First-principles data

When KCuFe(PO4)2 [P2_1/c] is calculated with r2SCAN+U, the calculated electronic band gap is 2.42 eV.
We ran r2SCAN+rVV10 with HSE06 band edges on Immm V3B4(001) on Fm-3m CaF2(110) (remark: this method failed a lab check: a barrier's change between two metals on one substrate) and found that its n-type Schottky barrier is 1.93 eV and its p-type Schottky barrier is 7.56 eV.
When a HfPt3/AlGaN2(000-1) stack is calculated with r2SCAN meta-GGA, the interface energy per unit area is 2.06 J/m2.
We ran r2SCAN meta-GGA on Ba3V2N4 [Imma] and found that its average Bader charge of Ba is 0.95 e, its average Bader charge of V is 1.72 e and its average Bader charge of N is -1.57 e.
We ran r2SCAN+U shifted to the HSE06 gap on ZnNi2WO6 [R3] and found that its direct absorption onset at α = 1 μm⁻¹ is 3.81 eV, its calculated blueshift of the absorption onset from the bandgap is 0.08 eV, its direct absorption onset at α = 10 μm⁻¹ is 4.03 eV, its optical absorption coefficient for vertical transitions at a wavelength of 589 nm is 0.00 per μm and its ideal solar conversion efficiency of a 0.5 micron thick PV cell without phonon-assisted absorption is 0.2 %.
We ran r2SCAN meta-GGA on NaGeTaO5 [C2/c] (at 300 kelvin) and found that its cubic anharmonic force as a percentage of the harmonic force at classical thermal displacements is 16, its percent 4-phonon contribution to τ⁻¹ of heat-carrying phonons is 21 and its percentage contribution of tunneling to thermal conductivity is 19.
We ran r2SCAN+rVV10 on SnSe2 [R-3m] (+3% uniaxial strain along [11-20], other dimensions held) and found that its calculated lowest direct band-gap energy E_dir is 0.917 eV. Experimentally, unstrained SnSe2 (P-3m1) has a smallest direct gap of 1.62 eV (optical measurement).
We ran r2SCAN meta-GGA on La5RuSn2 [Pbam] and found that its average Bader charge of La is 1.16 e, its average Bader charge of Ru is -2.01 e and its average Bader charge of Sn is -1.88 e.
When EuFeTeO6 [P-31c] is calculated with r2SCAN+U shifted to the HSE06 gap, the refractive index perpendicular to the c axis at 589 nm is 2.37 and the nc(589 nm) is 2.34.
We ran r2SCAN meta-GGA on PdCu2Al4 [I4/mmm] and found that its ⟨ε2^inter⟩ (800–2500 nm) is 18.
We ran r2SCAN+SOC on free holes in Hg3Se2S [Cc] (remark: The undoped crystal's own electrons and holes change the coefficient by 10 μV/K or more up to 10¹⁹ per cm³ at 300 K, up to 10²⁰ at 600 K and up to 10²⁰ at 900 K, and the second set's often at heavier doping and lower temperature too. Those values, of which some even have their sign reversed, hang on the gap, and on giving electrons and holes the same relaxation time. r2SCAN can close a real gap. HSE06 gives these bands no gap) and found that its peak τ-scaled power factor σS²/τ at room temperature under the constraint abs(S) ≥ 100 μV K⁻¹ is 9.9 ×10¹⁰ W/(m K² s).
When Bi2IrSe4Cl [C2/m] is calculated with r2SCAN+rVV10, the formation enthalpy is -0.53 eV per atom.